La2Ni2O5 (#15)
functional: TM
net spin moment: 0.22 μB per atom

MnNi2, (001) film, around 11 Å thick, {100} surface in the parent cubic setting
functional: HSE06
net spin moment: 1.81 μB per atom

Ba4CuN3 (#10)
functional: r2SCAN
net spin moment: 0.02 μB per atom

NbV3O10 (P21)
functional: r2SCAN+U
net spin moment: 0.00 μB per atom

Au3Be4 (R-3)
functional: revTPSS
net spin moment: 0.00 μB per atom

Li3Ga3N4 (#121)
functional: HSE06
net spin moment: 0.00 μB per atom

W3CrB4 (#44), (100) surface, film thickness 4.6 Å
functional: PBEsol
net spin moment: 0.05 μB per atom

Y6NiRu5 (#71)
functional: r2SCAN
net spin moment: 0.00 μB per atom

Sr3CaNp2N6 (C2/m)
functional: r2SCAN
net spin moment: 0.00 μB per atom

Cs2NaVClF5 (#107), FM
functional: HSEsol
net spin moment: 0.20 μB per atom

ordered Mn3Ge0.5Si0.5 (#123)
functional: r2SCAN
net spin moment: 0.28 μB per atom

ordered GeTe0.25Se0.75 (#160)
functional: r2SCAN+rVV10
net spin moment: 0.00 μB per atom

Bi2Se2S (#166)
functional: r2SCAN+D4
net spin moment: 0.00 μB per atom

Ba3RhIn (#6)
functional: r2SCAN
net spin moment: 0.07 μB per atom

CoBr2 (P-3m1)
functional: r2SCAN+D4
remark: in its own antiferromagnetic order
net spin moment: 0.00 μB per atom

La5RhSb2 (#62)
functional: r2SCAN+rVV10
remark: the magnetic order is undecided
net spin moment: 0.03 μB per atom

Tl2CdSiTe4 (I-42m)
functional: r2SCAN
net spin moment: 0.00 μB per atom

Y5Ge3S (#193)
functional: r2SCAN
net spin moment: 0.09 μB per atom

RbNa2MnO4 (#82), fixed RbNa2ReO4 cell
functional: DD-r2SCANH
net spin moment: 0.25 μB per atom

Co8Pt3 (#12)
functional: PBEsol
net spin moment: 1.34 μB per atom

AlAm3O5 (I4/mcm)
functional: r2SCAN
net spin moment: 2.22 μB per atom

Co2PuBr8 (C2/m)
functional: r2SCAN+U+rVV10
net spin moment: 0.00 μB per atom

Cd3(AsO4)2 (#14)
functional: r2SCAN
net spin moment: 0.00 μB per atom

hexagonal MnPtGa (#194)
functional: r2SCAN
net spin moment: 1.36 μB per atom
measured: saturation moment per atom = 1.05 μB (Ni2In type, powder, magnetometry)